DFT results

We ran DFT (PBE) on La2GeBr2 in P-3m1 and found that its volume is 36.9 Å³ per atom. When KMgH₃ in Pm3̄m (uniaxial ε_[111] = -2.25%, ε_⊥ = 0) is calculated with mBJ, the mean electron mass is 0.45 electron masses. When N-phase NaNbO₃ is calculated with DFT (PBEsol), the shear modulus (Hill average) is 52.80 GPa, the Young's modulus (Hill average) is 137.8 GPa, the elastic constant C11 is 213.3 GPa, the elastic constant C12 is 77.41 GPa, the elastic constant C13 is 69.16 GPa and the elastic constant C33 is 200.1 GPa. We ran r2SCAN meta-GGA on Cs2NbVO6 in Pmc21 (no spin) and found that its calculated band gap is 3.74 eV. We ran r2SCAN meta-GGA on Li₂CuAs in P6₃/mmc and found that its density is 4.28 g/cm³, its energy above competing phases is -23 meV/atom, its cohesive energy is 3.07 eV/atom and its states at Fermi level is 0.08 per eV per atom. When Nd6Ti8O25 in P-1 is calculated with r2SCAN, of the electrons alone, at long wavelengths, the refractive index is 2.321 and the birefringence is 0.010. We ran r2SCAN meta-GGA on Y2MgCu2 in Cmmm and found that its spin polarisation of the current, negative for the minority spin is 0.0 %. We ran r2SCAN meta-GGA on YSb in P6₃/mmc and found that its volume is 30.4 Å³ per atom. Experimentally, YSb (Fm-3m) has a volume of 29.28 Å³/atom (diffraction). We ran r2SCAN+U on Ca₂CoFeO₆ in R3̄ and found that its net moment is 0.70 μB per atom. When RbPdH4 in P4/mmm is calculated with r2SCAN+rVV10, the volume is 11.6 Å³ per atom. We ran HSE06 hybrid DFT on Li3AlF6 in R3 and found that its calculated least direct gap is 10.98 eV. We ran DFT (PBEsol) on c-BP and found that its mean lattice thermal conductivity at 300 K is 505.4 W/(m K) and its mean lattice thermal conductivity at 300 K with a single isotope of each element is 565.6 W/(m K). In experiments on it, the thermal conductivity is 350 W/(m K) (300 K). When RbLiS in P4/nmm is calculated with DFT-LDA, the mean electron mass is 0.31 electron masses. When D022 NbAl₃ is calculated with SevenNet-l3i5 (machine-learned potential), the volume is 16.0 Å³ per atom. When Ca₃HgN in Pm3̄m is calculated with phonons alone in r2SCAN, at 300 K, the mean free path of electrons at 300 K in r2SCAN is 7.8 nm. We ran HSE06 hybrid DFT on RbBr in P63/mmc and found that its calculated least direct gap is 5.18 eV. In experiments on RbBr (NaCl structure, Fm-3m), the band gap is 7.2 eV. We ran PET-OMat-S+D3(BJ) (machine-learned potential) on In3GaTeSe3 in P3m1 (at 0.5 GPa) and found that its lowest optical phonon at the zone centre (negative if imaginary) is 18.57 cm⁻¹. When Se substituting for Sb in CuAu-ordered Ga2AsSb in P-4m2 (1 in 8) is calculated with DFT (PBE), the calculated gap between filled and empty levels is 0.000 eV. When K2NbO3(OH) in Cm is calculated with r2SCAN meta-GGA, the density is 3.64 g/cm³, the energy above competing phases is 2 meV/atom and the cohesive energy is 5.00 eV/atom. We ran r2SCAN+rVV10 on CsSr(N₃)Cl₂ in Pm and found that its density is 2.78 g/cm³, its energy above competing phases is 98 meV/atom and its cohesive energy is 4.19 eV/atom. When a two-dimensional (2D) nanosheet of InGaSSe in R3m (1 monolayer) is calculated with PBEsol+D3(BJ), the cleavage energy is 0.47 J/m². We ran r2SCAN meta-GGA on ScZn₂ in Imma and found that its calculated band gap is 0.00 eV. We ran r2SCAN meta-GGA on Cs₃Bi in Fm3̄m and found that its Poisson's ratio (Hill average) is 0.300. We ran DFT (PBE) on Ti₃B₈ in C2/m and found that its energy of formation is -0.81 eV per atom.